DFT results

CuRh2O6 in P42/mnm by r²SCAN+U -> computed min. direct gap 0.18 eV
Au6In2Sb in P-3m1 by DFT-r2SCAN -> number of 5d electrons per gold atom in filled states 9.7, E_F-referenced center of mass of the occupied Au 5d partial DOS -4.60 eV, number of 5s electrons per indium atom in filled states 1.4, E_F-referenced center of mass of the occupied In 5s partial DOS -5.67 eV, number of 5p electrons per indium atom in filled states 2.1, E_F-referenced center of mass of the occupied In 5p partial DOS -3.82 eV
Ca2Ga3GePd4 in P-4m2, tetragonal by DFT-r2SCAN -> free-carrier plasma frequency 4.65 eV, root mean square (RMS) electron velocity on the Fermi surface 5.46 ×10⁵ m/s, bulk resistivity × electron mean free path 13.4 ×10⁻¹⁶ Ω m², smallest principal plasma frequency 3.78 eV, Drude plasma energy (maximum over directions) 5.02 eV, ρλ product along the best axis 10.9 ×10⁻¹⁶ Ω m²
BaPdS2(010) [Cmcm]/LaSF(001) [P4/nmm] junction by r²SCAN+rVV10 with HSE06 band edges -> VBM of BaPdS2 relative to LaSF 1.67 eV, CBM of BaPdS2 relative to LaSF 0.52 eV
GeSSe3Sn in Cm, monoclinic by HSE06+D3(BJ) -> computed min. direct gap 0.965 eV
Gd3Nb0.2Sb0.8O7 in Cmcm, orthorhombic, disordered solid solution by DFT-r2SCAN -> mean atomic volume 13.7 A^3/atom
a-Si0.74La0.26O1.87 by a learned potential -> density 3.324 g/cm³, number of atoms per unit volume 66.204 atoms/nm³, average coordination number of the cations 4.724
CaO2 (calcium dioxide) in C2/c, monoclinic by DFT-r2SCAN -> stiffness matrix element C46 8.4 GPa
Na/GaSb(001) metal-semiconductor junction by DFT-r2SCAN -> interfacial energy γ -1.29 J m⁻²
Ni4Sn12Y in Im-3, cubic by DFT-r2SCAN -> mean atomic volume 22.5 A^3/atom
Te2S6 in P21/c by DFT-HSE06 -> computed E_g 2.21 eV
As4Pd in P21/c, monoclinic by DFT-r2SCAN -> rigidity modulus 33.2 GPa, Young's modulus 87.4 GPa, Poisson's coefficient ν 0.32, density 6.63 g/cm³, bulk modulus 77.6 GPa, universal anisotropy index (5G_V/G_R + K_V/K_R − 6) 0.48
substitutional P on the As site at the Al0.25Ga0.75As/GaAs(001) interface, 1.56×10¹⁴ per cm² by DFT-r2SCAN -> impurity segregation energy (interface minus bulk GaAs) -0.03 eV, impurity segregation energy (interface minus bulk Al0.25Ga0.75As) 0.00 eV, solute energy within Al0.25Ga0.75As referenced to that within GaAs -0.03 eV, change in the band offsets of Al0.25Ga0.75As relative to GaAs 0.00 eV
AgBr4KMg in P21/m, monoclinic by r²SCAN with spin–orbit coupling -> SOC-induced valence-band spin splitting 0.00 meV, valence-band spin-splitting coefficient α 0.00 eV Å, energy separation of the spin-split conduction bands 0.00 meV, CB spin-splitting coefficient α 0.00 eV Å
Ru5Sc4Sn in P4/mmm, tetragonal by DFT-r2SCAN -> Fermi-level density of states g(E_F) in the presence of SOC 0.55 per eV per atom
Al7N8Sc in Cm, monoclinic, Mg atom occupying a Sc lattice site (Mg_Sc), in the growth that favours it most by r²SCAN with HSE06 band edges (remark: further charges may be stable) -> E_form at the VBM (q = -1) 2.00 eV
Ca2MgBiN in P4/mmm by DFT-r2SCAN -> average on-site force constant of Ca 96 N/m, average on-site force constant of Mg 77 N/m, average on-site force constant of Bi 83 N/m, average on-site force constant of N 117 N/m
Ag3F7Zn in Cm, monoclinic by r²SCAN shifted to the HSE06 gap -> computed absorption threshold measured from the band-gap energy 0.05 eV, direct absorption onset at α = 10 μm⁻¹ 1.66 eV, coefficient of direct absorption for 589 nm light 0.0073 per μm, ideal solar cell efficiency for a 0.5 μm thick absorber with direct absorption only 24.5 %
BaZnP2O7 (barium zinc diphosphate) in P-1, triclinic by B3LYP -> computed E_g 6.56 eV
BaMgAu2Zn, (100) film, about 9 Å thick by DFT-PBEsol -> WF 3.41 eV
tetragonal TlInSe2 in I4/mcm by r²SCAN0 -> mean atomic volume 28.6 A^3/atom; vs experiment: volume = 27.77 Å³/atom (diffraction)
CaGaRhSr in R3m, rhombohedral by DFT-r2SCAN -> lattice constant a 4.260 angstrom, lattice parameter c 23.43 angstrom, density 4.064 g/cm³, mean nearest-neighbour (NN) spacing 2.819 angstrom
AgTe5 in Cmcm, orthorhombic, (011) slab by DFT-r2SCAN (remark: perhaps lowered by a distortion) -> surface energy per unit area 0.20 J m⁻²
S6SnTiZr in P3m1, trigonal by B3PW91 -> computed widest band gap in the vicinity of the Fermi level 1.630 eV, computed HOMO-LUMO gap 1.630 eV